| Compound | Symmetry | Case | Theory | Mean atomic volume [Å³ per atom] | experimental value |
|---|---|---|---|---|---|
| C<sub>7</sub>H<sub>7</sub>N<sub>2</sub>SBr | C2/c | - | r2SCAN+D4 | 12.1 | - |
| C<sub>10</sub>H<sub>4</sub>Cl<sub>2</sub>N<sub>2</sub>S | P-1 | - | r2SCAN+rVV10 | 12.3 | volume 13.25 Å³/atom (299 K, diffraction) |
| Lu<sub>16</sub>Cu<sub>15</sub>NbO<sub>48</sub> | P-1 | - | r2SCAN+U | 10.9 | - |
| TlPbTeBr | R3m | - | PET-OMAD-S (machine-learned potential) | 34.7 | - |
| AlB2P2As | Imm2 | +1% biaxial strain in the (100) plane | DFT-HSE06 | 15.1 | - |
| cubic rubidium calcium chloride | - | - | DFT (LDA) | 28.5 | - |
| LiH<sub>6</sub>I | Immm | - | r2SCAN+rVV10 | 16.0 | - |
| Rb<sub>3</sub>AgH<sub>4</sub> | Imm2 | - | PET-OMat-S (machine-learned potential) | 23.2 | - |